First-principles data

Ag2LaCu [F-43m] by MACE-MPA-0 (machine-learned potential) (remark: without LO-TO splitting) → top optical phonon 121 cm⁻¹
GaAl4As5 [I-4] by GFN1-xTB (tight binding) (remark: without LO-TO splitting) → top optical phonon 341 cm⁻¹
Ca2Cu3O5 [Cmmm] by r2SCAN (remark: without LO-TO splitting) → top optical phonon 625 cm⁻¹
RbGaSbH [P3m1] by PBEsol (remark: without LO-TO splitting) → top optical phonon 1561 cm⁻¹
Bi3Se4Br [C2/m] by r2SCAN+rVV10 (remark: without LO-TO splitting) → top optical phonon 197 cm⁻¹
Cd2Fe3Si [R-3m], biaxial ε∥ = +0.8%, (0001) plane by r2SCAN (remark: without LO-TO splitting) → top optical phonon 412 cm⁻¹
Rb2PbZnF6 [Fm-3m], at 5 GPa by PBEsol (remark: without LO-TO splitting) → top optical phonon 533 cm⁻¹
LaRhGa4Si2 [P4/mmm] by PET-MAD-S 1.6 (machine-learned potential) (remark: without LO-TO splitting) → top optical phonon 476 cm⁻¹
NiScAlO4 [Imma] by r2SCAN+U (remark: without LO-TO splitting) → top optical phonon 740 cm⁻¹
Ruddlesden-Popper Sr2TiO4 [I4/mmm] by HSE06+D3 (remark: without LO-TO splitting) → top optical phonon 594 cm⁻¹ [lab value: highest zone-centre phonon 578 cm⁻¹ (powder, Raman)]
ZnAl2SnAs4 [I-42m] by r2SCAN (remark: without LO-TO splitting) → top optical phonon 361 cm⁻¹
Li4AgAu3O4 [C2/m] by HSE06 (remark: without LO-TO splitting) → top optical phonon 540 cm⁻¹
AgZr2(PO4)3 [R-3c] by r2SCAN (remark: without LO-TO splitting) → top optical phonon 1209 cm⁻¹
Ni3Au2Bi [P-6m2] by r2SCAN (remark: without LO-TO splitting) → top optical phonon 243 cm⁻¹
ScTaN2O [P4mm] by BEEF-vdW (remark: without LO-TO splitting) → top optical phonon 741 cm⁻¹
SrTiO3 [P21/m], -3% uniaxial strain along [001] by r2SCAN (remark: without LO-TO splitting) → top optical phonon 839 cm⁻¹ [lab value: unstrained SrTiO3 (cubic perovskite, Pm-3m): highest zone-centre phonon 546 cm⁻¹ (earlier experimental reports)]